Calculations on Mg$_6$Ni$_5$Cu (Cmmm) with r2SCAN yield an energy above the convex hull of 64 meV/atom, a cohesion energy of 3.20 eV atom⁻¹, a total density of states (TDOS) at E$_F$ of 0.39 per eV per atom, a bare electronic specific heat coefficient γ of 11.0 mJ/(mol K²) and a ρ of 4.98 g/cc.

Calculations on La(BF$_4$)$_3$ (P6$_3$/m) with r2SCAN yield a lattice vibrational entropy at 50 K of 46 J/(mol K), a lattice vibrational entropy at 100 K of 125 J/(mol K), a lattice vibrational entropy at 200 K of 253 J/(mol K), a lattice vibrational entropy at 298 K of 352 J/(mol K), a lattice vibrational entropy at 600 K of 574 J/(mol K) and a lattice vibrational entropy at 1000 K of 762 J/(mol K).

With r2SCAN, we obtain for Ti$_3$MoAl$_2$ (P$\bar{3}$m1) an energy above the convex hull of 0.0 meV/atom, a cohesion energy of 4.90 eV atom⁻¹, a total density of states (TDOS) at E$_F$ of 0.34 per eV per atom, a bare electronic specific heat coefficient γ of 4.86 mJ/(mol K²) and a ρ of 5.10 g/cc.

With r2SCAN, we obtain for Sr6CuAu2 (Pnnm) an energy above the convex hull of 45 meV/atom, a cohesion energy of 2.76 eV atom⁻¹, a total density of states (TDOS) at E$_F$ of 0.58 per eV per atom, a bare electronic specific heat coefficient γ of 12.33 mJ/(mol K²), a ρ of 4.38 g/cc and an energy of formation including the spin-orbit interaction of -0.371 eV atom⁻¹.

With PBEsol+DMFT, we obtain for CoIn$_6$Bi$_2$ (P$\bar{6}$2m) an electronic specific heat coefficient of 14.418 mJ/(mol K²).

With PBEsol+DMFT, we obtain for Mo$_2$GaSi (P6$_3$/mmc) an electronic specific heat coefficient of 6.364 mJ/(mol K²).

Calculations on Ag$_9$ZnIn$_2$ (P4/mmm) with r2SCAN yield an energy above the convex hull of 17 meV/atom, a cohesion energy of 2.70 eV atom⁻¹, a total density of states (TDOS) at E$_F$ of 0.25 per eV per atom, a bare electronic specific heat coefficient γ of 7.0 mJ/(mol K²) and a ρ of 9.88 g/cc.

With PBEsol+DMFT, we obtain for the (101) surface of Ru$_2$ZnAl$_3$ (P4/mmm) (5.8 Å thin film) an electronic specific heat coefficient of 8.508 mJ/(mol K²).

With r²SCAN with the coupling to phonons, we obtain for NiAs-type palladium monotelluride an electronic heat capacity coefficient γ$_{el}$ (r2SCAN functional) of 6.61 mJ/(mol K²). Measurements on it find a Sommerfeld coefficient of 6.3 mJ/(mol K²) (below 10 K, from the heat capacity, on a polycrystal).

With PBEsol+DMFT, we obtain for ZrRhPtAu (Pmmm) an electronic specific heat coefficient of 0.872 mJ/(mol K²).

With PBEsol+DMFT, we obtain for CoAlGe (P4/nmm) (+1% biaxial strain parallel to (110)) an electronic specific heat coefficient of 5.583 mJ/(mol K²).

With PBEsol+DMFT, we obtain for CoNi (P4/nmm) an electronic specific heat coefficient of 35.78 mJ/(mol K²).